DFT results

Ba3InO (Pm-3m, #221), biaxial ε∥ = +3%, (001) plane; HSE06; density of states within about 0.2 eV of the Fermi level 0.783 states/eV per atom
TaW2Mo3 (P4/mmm, #123); r2SCAN; plasma frequency 6.77 eV; rms Fermi velocity 8.10 ×10⁵ m/s; resistivity times mean free path 9.09 ×10⁻¹⁶ Ω m²; lowest plasma frequency 6.46 eV; highest plasma frequency 6.92 eV; resistivity times mean free path along best axis 8.93 ×10⁻¹⁶ Ω m²
Al3BAs4 (Pmm2, #25); PBEsol (remark: doubtful); mean electronic relative permittivity 10.75; long-wavelength refractive index (mean over directions) 3.279
Ba2WO3F4 (Cc), interstitial O, in the growth that favours it most; r2SCAN with HSE06 band edges; formation energy with Fermi level at valence band top (charge 0) 2.27 eV; formation energy with Fermi level at valence band top (charge -1) 6.39 eV; formation energy with Fermi level at valence band top (charge -2) 9.45 eV
HfCoRhAl (F-43m, #216); r2SCAN + spin-orbit coupling; orbital moments (spins along c, Co) 0.051 μB; orbital moments (spins along c, Rh) 0.015 μB; orbital moments (spins along a, Co) 0.048 μB
amorphous Hf51Al34Si15 oxide; r2SCAN+rVV10 (remark: a learned potential made the glass); density 6.60 g/cm³
GaAl2N3 (Imm2), at 20 GPa; PBEsol+D3(BJ); mean electronic relative permittivity 4.781; long-wavelength refractive index (mean over directions) 2.187 [experimental value: GaAl2N3 (alloy, P63mc): refractive index = 2.174 (film, in the basal plane, prism coupling at 632.8 nm)]
Cr4CoAl2B4 (Immm, #71); r2SCAN; shear modulus 192 GPa; Young's modulus 455 GPa
Tl2HgSnSe4 (I-42m, #121), (100) face, terminated by 2 Se, with Tl2HgSn beneath; r2SCAN+rVV10; calculated gap at face 0.81 eV
In3Al2N3As2 (Cm, #8), V_Al^{0} defect (3-fold site), calculated in a cell of 30 atoms; HSE06 (remark: doubtful: a missing or small moment may come from starting with too little spin, or none); density of states within about 0.4 eV of the Fermi level 0.228 states/eV per atom
NbCuIn2 (P4/mmm, #123); PBEsol; lowest optical phonon at the zone centre (negative if imaginary) 103.2 cm⁻¹; resistivity from phonons at 300 K (in the basal plane) 10.07 μΩ cm; resistivity from phonons at 300 K (along c) 8.445 μΩ cm; electron-phonon coupling constant λ 0.136; electrons' mean free path at 300 K 21.91 nm
AcCoAsO6 (C2, #5); r2SCAN+U; energy above hull 107 meV/atom; density 6.70 g/cm³; formation energy with spin-orbit coupling -2.062 eV/atom
TiNbMo (P3m1, #156); r2SCAN; superconducting gap 1.1 meV; gap spread 45 %; London penetration depth 51 nm; coherence length 42 nm; Sommerfeld coefficient with phonon enhancement 15 mJ/(K² mol of formula units); states of both spins at Fermi level 1.16 per eV per atom
tetragonal PrSF (001)/cubic Si (110), coincidence cell 2; r2SCAN+rVV10; work of separation 1.05 J/m²; shortest distance across 2.23 Å; interface dipole -0.652 eV
Hf15SiO32 (P1); r2SCAN; calculated band gap with spin-orbit coupling 4.87 eV
CaO (calcium oxide) (P4_2/mnm, #136); B3LYP; calculated band gap 4.88 eV [experimental value: CaO (Fm-3m): band gap = 6.9 eV (direct, optical)]